Formula & Space group & System & lab value & Theory & Remark & Result \\
\hline
beta-SrBr$_{2}$ & Fm-3m & - & - & an estimate of Eu²⁺'s light (r²SCAN+U ΔSCF and a learned potential's force constants, scaled to measurement) & - & estimated Eu²⁺ 5d–4f emission energy 3.00 eV \\
AcMn2Al2 & I4/mmm & - & - & r2SCAN meta-GGA & - & volume per atom 22.4 Å³ per atom \\
LuBiO$_{2}$Te & Cmcm & - & - & HSE06 hybrid DFT & - & computed band gap 0.81 eV \\
half-Heusler TiPtSn & - & - & - & r2SCAN meta-GGA & - & formation energy per atom -0.94 eV atom⁻¹ \\
MnRhPtZn & P4mm & temperature: 1200 & - & PET-OMat, by heating in classical dynamics & - & temperature of the first symmetry change of the time-averaged structure in molecular dynamics with a universal interatomic potential 112 K \\
AlN & - & +3% uniaxial strain along [1-100], other dimensions held & - & r²SCAN+D3(BJ) & - & effective mass of electrons 0.30 m0 \\
PbCd$_{2}$S$_{2}$Se & P3m1 & - & - & r2SCAN meta-GGA & - & m$_{h}$* (harmonic average over directions) 0.641 m0 \\
WSe$_{2}$ grown in a hydrogen ambient (10^−1.5 bar, 800 °C, anion share 1) with Sb at a doping level of 10^18.5 cm⁻³ and given a post-growth anneal at 475 °C & - & - & - & VASP (PBEsol) & - & log₁₀(p/cm⁻³) 18.19; acceptor transition level relative to the VBM 0.0789 eV; log10 dopant solubility [cm^-3] 10.70; supersaturation in energy terms 1.68 eV \\
BeVO2(PO4) & P1 & - & - & DFT-LDA & - & ρ 2.85 g cm⁻³ \\
ZrSiC$_{2}$ & P3m1 & - & - & HSE06@PBE & - & computed minimum direct band gap 1.578 eV \\
ZrRu$_{2}$P$_{2}$ & I4/mmm & - & - & DFT (PBE) & - & formation energy per atom -0.86 eV atom⁻¹ \\
LiSmSn2 & Cmcm & - & - & r2SCAN meta-GGA & 4f levels left out & computed band gap 0.00 eV \\
Ti$_{2}$Ni$_{4}$P$_{3}$ & Amm2 & - & - & PBEsol, from the Fermi surface & - & average plasma frequency ω$_{p}$ 2.46 eV \\
CsCl-type BeNi & - & - & - & WC & - & electronic DOS in a window of about ±0.2 eV centered on the Fermi energy 0.475 states/eV per atom; average band velocity magnitude at E$_{F}$ 4.540 10⁵ m/s \\
B1 TiC & - & - & Poisson's ratio = 0.17 (sound velocity), longitudinal speed of sound = 10.09 km/s (ceramic, 96% dense, pulse-echo ultrasonic), transverse speed of sound = 6.1 km/s (ceramic, 96% dense, pulse-echo ultrasonic), Debye temperature = 935 K (single crystal, 295 K, from elastic constants, ultrasonic coherent pulse/cw velocities along [110]) & DFT (PBEsol) & - & maximum zone-centre vibrational frequency of the computational cell 600.3 1/cm; Poisson's ratio (Voigt–Reuss–Hill average) 0.212; longitudinal sound speed in the polycrystalline material 10.18 km/s; aggregate shear-wave velocity V$_{S}$ 6.157 km/s; Θ$_{D}$ (elastic) 943.5 K \\
monoclinic WCdSr$_2$O$_6$ & - & - & - & HSE06 hybrid DFT & - & computed band gap 4.69 eV \\